Computed values

- FeB-type YCu [Pnma]: r2SCAN bulk modulus B 72 GPa [expt.: YCu (Pm-3m): bulk modulus = 70.5 GPa (single crystal, from single-crystal elastic constants)]
- BaThBr6 [Pmma], Br(i) defect: r2SCAN+rVV10 with HSE06 band edges luminescence band width at 300 K for capture of an electron by the defect with charge 0 0.54 eV
- Ni3Pt4Al [I4/mmm]: r2SCAN elastic stiffness constant C11 322 GPa, elastic stiffness constant C12 173 GPa, elastic stiffness constant C13 184 GPa, elastic stiffness constant C33 277 GPa, elastic stiffness constant C44 119 GPa, elastic stiffness constant C66 123 GPa
- Cs2LiInCl6 [R-3m]: r2SCAN+rVV10 conduction-band effective mass parallel to the ab plane 0.67 m_0, electron effective mass along c 9.2 m_0